The measured first ionization energy of scandium (Sc) is 6.56 eV. In the gas phase, plutonium (Pu) has a first ionization energy of 6.03 eV as a free atom.